First-principles data

Within HSE06 hybrid DFT, cubic double perovskite Sr₂CdWO₆ in Fm3̄m, cubic is found to have a calculated E_g of 4.5 eV.

BeTe in F4̄3m, cubic (+1% uniaxial strain along [111]) was studied in PBE+SOC, where its calculated E_g equals 1.6 eV. In experiments on unstrained BeTe (zinc blende, F-43m), the band gap is 2.8 eV (300 K, indirect, optical reflection).

U2IrGe2 in C2/m (no spin) was studied in r2SCAN meta-GGA, where its calculated E_g equals 0.0 eV.

Within RPBE, rock-salt GaN is found to have a calculated E_g of 0.9 eV. As measured, GaN (wurtzite, P63mc) has a band gap of 3.39 eV (298 K).

Within DFT (PBE), Ta2C in Pnnm is found to have a calculated E_g of 0.0 eV. Measurements on Ta2C (hexagonal L'3 type, P63/mmc) find a band gap of 0 eV (a metal, no gap).

Au(AsF₆)F₂ in P1̄, triclinic was studied in r2SCAN+D4, where its calculated E_g equals 2.5 eV.

KH₄F₅ in P4/nbm, tetragonal was studied in HSE06 hybrid DFT, where its calculated E_g equals 10.0 eV.

A 2D sheet of WMoS₃Te in Pmn2₁, orthorhombic (2 layers) was studied in HSE06@PBE, where its calculated E_g equals 1.2 eV.

CaMg₇Ge₄ in P4̄3m, cubic was studied in DFT (PBEsol), where its calculated E_g equals 0.4 eV.

Within SCAN, CSi₃ in P3m1, trigonal is found to have a calculated E_g of 0.0 eV.

wurtzite-derived ZnSiN₂ was studied in HSE06@PBE, where its calculated E_g equals 4.9 eV.

Within r2SCAN meta-GGA, UNiBe in Pnma is found to have a calculated E_g of 0.0 eV.

Ba₂CrPaO₆ in P4/mbm, tetragonal was studied in r2SCAN meta-GGA, where its calculated E_g equals 2.2 eV.

Na₂TiWO₆ in P1̄, triclinic was studied in HSE06 hybrid DFT, where its calculated E_g equals 5.3 eV.

Cs2GaH4I in P4/nbm was studied in HSE06 hybrid DFT, where its calculated E_g equals 5.3 eV.

Within HSE06 hybrid DFT, NiZrTiS₄ in Cm, monoclinic is found to have a calculated E_g of 0.6 eV.

NaMgAs in P4/nmm, tetragonal was studied in HSE06 hybrid DFT, where its calculated E_g equals 1.8 eV.

Within r2SCAN+rVV10, MnGa₂Sb₂ in Ibam, orthorhombic is found to have a calculated E_g of 0.0 eV.

Within r2SCAN+rVV10, HgO in Cmcm is found to have a calculated E_g of 1.9 eV. When HgO (Pnma) is measured, the band gap is 2.2 eV (at an unstated temperature).

Within HSE06 hybrid DFT, Rb₄ZnSbCl₃ in P6₃/mmc, hexagonal is found to have a calculated E_g of 1.3 eV.

Within r2SCAN+rVV10, LiBa₂LuSi₂ in P4̄m2, tetragonal is found to have a calculated E_g of 0.0 eV.

Within r2SCAN0, LiBeF₃ in R3̄c, rhombohedral is found to have a calculated E_g of 12.0 eV.

K₂CuNbSe₄ in Fddd, orthorhombic was studied in HSE06 hybrid DFT, where its calculated E_g equals 2.5 eV.

Within GLLB-SC, YAuO₂ in P6₃/mmc, hexagonal (on the lattice of YAgO2) is found to have a calculated E_g of 4.3 eV.

AuAg2In in P3m1 was studied in DFT (PBEsol), where its calculated E_g equals 0.0 eV.

cubic CsSnBr3 in Pm-3m was studied in HSE06 hybrid DFT, where its calculated E_g equals 0.9 eV.

α-MgH₂ in P4₂/mnm, tetragonal (at 5 GPa) was studied in HSE06@PBE, where its calculated E_g equals 4.9 eV.

zinc-blende AlAs in F-43m (+0.75% biaxial strain in the (110) plane) was studied in HSE03, where its calculated E_g equals 1.9 eV. Experiment gives unstrained AlAs (zinc blende, F-43m) a band gap of 2.15 eV (300 K, indirect).

Within r2SCAN+rVV10, CsCoFeTe₃ in Ama2, orthorhombic is found to have a calculated E_g of 0.3 eV.

Within HSE06 hybrid DFT, KDyTi2O6 in Pmc21 (remark: 4f levels left out) is found to have a calculated E_g of 4.2 eV.

Within DFT (PBEsol), VPtSi in F4̄3m, cubic (on the lattice of VNiSi) is found to have a calculated E_g of 0.0 eV.

Within HSE06 hybrid DFT, TlSbSe2 in P-1 is found to have a calculated E_g of 1.4 eV. As measured, TlSbSe2 (monoclinic, P21) has a band gap of 0.82 eV (single crystal).